Simulation summary

formula & space group & case & experiment & functional & result \\
\hline
tetragonal Ba1 Br1 F1 & No. 129 & on the lattice of BaFCl & unstrained Ba1 Br1 F1 (P4/nmm): band gap 8.3 eV (excitation spectrum threshold) & HSE06@PBE & computed lowest direct band-gap energy E$_{dir}$ 5.821 eV \\
orthorhombic Ce1 In3 Ir1 Mg1 & No. 63 & - & - & r2SCAN & volumetric mass density 8.27 g/cm^3; energy above the convex hull of competing phases 47 meV atom⁻¹; crystal binding energy relative to isolated atoms 3.82 eV atom⁻¹; density of states at the Fermi energy 0.46 per eV per atom \\
RbSbB6O12 & R-3 & - & - & r2SCAN+rVV10 & total (electronic + ionic) dielectric constant 4.5 \\
hexagonal Lu3 Mo1 Sm3 Te2 & No. 189 & - & - & r2SCAN & formation energy from the elements -0.70 eV atom⁻¹ \\